Computed values

orthorhombic ZrNb3CN3 (space group Amm2) by DFT-PBEsol => electronic density of states near the Fermi level (within about 0.2 eV) 0.348 states/eV per atom, modulus of rigidity (Hill average) 173.3 GPa, polycrystalline Young's modulus (Hill) 435.1 GPa, Poisson's ratio from the Hill-averaged bulk and shear moduli 0.255, longitudinal sound velocity vl (polycrystalline) 8.119 km/s, isotropic aggregate VS 4.656 km/s
PtNi2CuAl4 (space group P4mm) by DFT-PBEsol => electronic density of states near the Fermi level (within about 0.2 eV) 0.327 states/eV per atom
Y3Se2 (space group R-3c), (10-11) surface, 14.2 Å film by HSEsol => electronic density of states near the Fermi level (within about 0.2 eV) 0.551 states/eV per atom
hexagonal close-packed lithium metal by DFT-HSE06 => electronic density of states near the Fermi level (within about 0.2 eV) 0.415 states/eV per atom, Fermi velocity averaged over the Fermi surface 9.486 10⁵ m/s, modulus of rigidity (Hill average) 5.63 GPa, polycrystalline Young's modulus (Hill) 14.82 GPa, c11 23.42 GPa, c12 12.68 GPa; vs lab value: Li (Im-3m): shear modulus = 4 GPa (298 K, Hill average of elastic constants measured by nanoindentation); Li (bcc, Im-3m): Young's modulus = 11.7 GPa
B19 MoRh by r²SCAN+D3(BJ)-ATM => electronic density of states near the Fermi level (within about 0.2 eV) 0.762 states/eV per atom, Fermi velocity averaged over the Fermi surface 5.297 10⁵ m/s
hexagonal ZrAuIn (space group P63mc) by r²SCAN+SOC => electronic density of states near the Fermi level (within about 0.2 eV) 0.268 states/eV per atom
monoclinic Sr2HfZrP4 (space group P2/m) by DFT-PBEsol => electronic density of states near the Fermi level (within about 0.2 eV) 0.152 states/eV per atom, modulus of rigidity (Hill average) 52.75 GPa, polycrystalline Young's modulus (Hill) 130.6 GPa, Poisson's ratio from the Hill-averaged bulk and shear moduli 0.238, longitudinal sound velocity vl (polycrystalline) 5.344 km/s, isotropic aggregate VS 3.135 km/s
tetragonal Mo2CrNiN (space group P4/mmm), on the lattice of Mo2CrPtN by DFT (LDA) => electronic density of states near the Fermi level (within about 0.2 eV) 1.100 states/eV per atom, spin polarisation of the electronic states near the Fermi level 2.02 %, maximum local spin moment 0.463 μ_B
rhombohedral La2CoGe (space group R3m) by DFT (LDA) => electronic density of states near the Fermi level (within about 0.2 eV) 1.092 states/eV per atom, Fermi velocity averaged over the Fermi surface 2.202 10⁵ m/s
rhombohedral HfZrAsP (11-20) (space group R3m), 7.3 Å film by r²SCAN+rVV10 => electronic density of states near the Fermi level (within about 0.2 eV) 0.398 states/eV per atom
trigonal Y2Pt3PdAl2 (space group P3m1), -1.5% uniaxial strain along [0001] by vdW-DF2 => electronic density of states near the Fermi level (within about 0.2 eV) 0.523 states/eV per atom, strain energy 1.286 meV/atom, uniaxial tensile stress (negative in compression) -1.365 GPa
orthorhombic SrAgZn2Al (space group Imm2) by vdW-DF3-opt2 => electronic density of states near the Fermi level (within about 0.2 eV) 0.526 states/eV per atom